InCuSiSe₄ (space group I-4) by r²SCAN+rVV10 => vibrational free energy (50 K) 31 meV/atom, vibrational free energy (100 K) 26 meV/atom, vibrational free energy (200 K) 5 meV/atom, vibrational free energy (298 K) -28 meV/atom, vibrational free energy (600 K) -169 meV/atom, vibrational free energy (1000 K) -415 meV/atom
Re₄As₅S₄ (space group F-43m) by DFT (r2SCAN) => density 8.44 g/cm³, energy above competing phases 9 meV/atom, cohesive energy 4.73 eV/atom, states at Fermi level 0.21 per eV per atom
IrRh3 (space group Pmmm), (110) surface, 10.9 Å film by SevenNet-0 (machine-learned potential) => surface energy 1.7 J/m²
Si₃C (space group Imm2), under biaxial strain of -4.5% in the (001) plane by DFT (r2SCAN) => lowest optical phonon at the zone centre (negative if imaginary) 77.20 cm⁻¹
V2IrC (space group P63/mmc) by DFT (r2SCAN) => absorption of a small sphere in water (400 to 700 nm) 10 μm²/μm³, absorption of a small sphere in water (700 to 1350 nm) 2.9 μm²/μm³
FePtPd2Ni4 (space group Pmmm), neutral Fe-on-Ni antisite (next to 4 Ni, 4 Pd and 4 Pt), 32-atom cell, from the pure elements by DFT (PBEsol) => defect formation energy -0.2 eV
Nb4W3Mo4 (space group C2/m) by DFT (r2SCAN) => interband ε2 (3 eV) 20, interband ε2 (5 eV) 24
3R-MoSeS (space group R3m), Mo vacancy, in the growth that favours it most by r²SCAN+rVV10 with HSE06 band edges (remark: further charges may be stable) => formation energy with Fermi level in mid gap 3.90 eV
Ir2SnSb (space group Pmc21) by DFT (r2SCAN) => elastic constant (C44) 88.1 GPa, elastic constant (C55) 93.7 GPa, elastic constant (C66) 57.5 GPa
MnC6O2N6H8 (space group C2/m) by r²SCAN+rVV10 => field gradient Vzz (Mn) 1.32 ×10²¹ V/m², field gradient's asymmetry (Mn) 0.23, quadrupole coupling size (Mn) 10.5 MHz, highest NQR line (Mn) 3.12 MHz, field gradient Vzz (O) -17.3 ×10²¹ V/m², field gradient's asymmetry (O) 0.79
ScCuCaTe₂S (space group Cmcm) by DFT (r2SCAN) => distance to the next valence band 0.02 eV
Fe₂ScSi₂ (space group Pbcm) by DFT (r2SCAN) => net moment 0.0 μB per atom
SnBeN₂ (space group Pna2₁) by DFT (r2SCAN) => energy of formation -0.5 eV per atom
SnTi₂O₆ (space group Pbcn) by DFT (r2SCAN) => calculated band gap 3.1 eV
lutetium hafnate (Lu₂Hf₂O₇) (space group C2/m), hole-type charge carriers by r²SCAN with spin–orbit coupling => highest power factor over relaxation time (300 K) 7.2 ×10¹⁰ W/(m K² s), highest power factor over relaxation time (600 K) 12 ×10¹⁰ W/(m K² s), highest power factor over relaxation time (900 K) 13 ×10¹⁰ W/(m K² s)
P21/c La2SiO5(10-1) on Pnnm RuSb2(010) by r²SCAN+rVV10 => work of separation 0.578 J/m², shortest distance across 2.02 Å, interface dipole -1.01 eV
PdMoZr₂ (space group P4/mmm) by DFT (r2SCAN) => calculated band gap 0.0 eV
Y3In11 (space group Immm) by DFT (r2SCAN) => reflectance (450 nm) 69 %, reflectance (550 nm) 68 %, reflectance (633 nm) 68 %, reflectance (650 nm) 69 %
PuAgTlCl₅ (space group C2/c) by r²SCAN+rVV10 shifted to the HSE06 gap => refractive index at long wavelengths 1.82, electronic permittivity 3.30, refractive index at 589 nm 1.85, birefringence at long wavelengths 0.050, birefringence at 589 nm 0.053, Abbe number 37
PdGeRuO6 (space group P42nm) by DFT (r2SCAN) => mean Bader charge (Pd) 1.56 e, mean Bader charge (Ge) 2.55 e, mean Bader charge (Ru) 1.98 e, mean Bader charge (O) -1.02 e
InMgBa₂ (space group Cmcm) by DFT (r2SCAN) => mean Bader basin volume (Ba) 34.9 Å³, mean Bader basin volume (Mg) 25.6 Å³, mean Bader basin volume (In) 59.5 Å³
TiPb₃O₅ (space group P2₁) by hybrid DFT (HSE06) => calculated least direct gap 3.82 eV, density 7.33 g/cm³, energy above competing phases 19 meV/atom
orthorhombic strontium zirconium trioxide (space group Pnma) by the RPA on two polymorphs => correction by the RPA to the energy above the start 0.0 meV per atom, energy above the start by the RPA 0.0 meV per atom
cobaltous sulfide (CoS) (space group P6₃/m) by DFT (r2SCAN) => volume 19 Å³ per atom [measured: CoS (P63/mmc): volume 12.66 Å³/atom (diffraction)]
LaSc(PO4)2 (space group P-3m1), (10-12) surface, ending in O over PO3, from the bulk band edges by hybrid DFT (HSE06) => surface electron affinity 2.6 eV
Li5TiCl8 (space group Cmmm) by hybrid DFT (HSE06) => sizes of the largest moments within atomic spheres (Ti) 0.83 μB
Sr3CaGa2 (space group P4/mmm) by hybrid DFT (HSE06) => elastic constant C33 27.36 GPa, elastic constant C44 21.52 GPa, Poisson's ratio (Hill average) 0.195, longitudinal speed of sound in a polycrystal 3.525 km/s, transverse speed of sound in a polycrystal 2.169 km/s, elastic Debye temperature 216.1 K
zincblende yttrium(III) nitride, (110) face by DFT (r2SCAN) => surface energy 1.4 J/m²
B3 beryllium telluride by HSE06, with r²SCAN's spin-orbit correction => calculated band gap in the cell 2.38 eV [measured: band gap 2.8 eV (zinc blende, 300 K, indirect, optical reflection)]
Zn₀.₈₁₂₅Mg₀.₁₈₇₅O/Zn₀.₆₂₅Mg₀.₃₇₅O heterojunction, strained to ZnO (10−10) by HSE06 with spin–orbit coupling => electron barrier from the first layer into the second 0.250 eV, calculated first layer's gap 2.844 eV, calculated second layer's gap 3.312 eV
Sr₆Ge₂NF (space group Fm-3m) by r²SCAN+rVV10 => energy above hull 5 meV/atom, cohesive energy 3.79 eV/atom, density 4.44 g/cm³
PrCeH₂Cl₄ (space group P-6m2) by r²SCAN+rVV10 (remark: 4f levels left out) => energy above hull 0.0 meV/atom, density 4.03 g/cm³, net moment without the 4f moments of Pr 0.00 μB per formula unit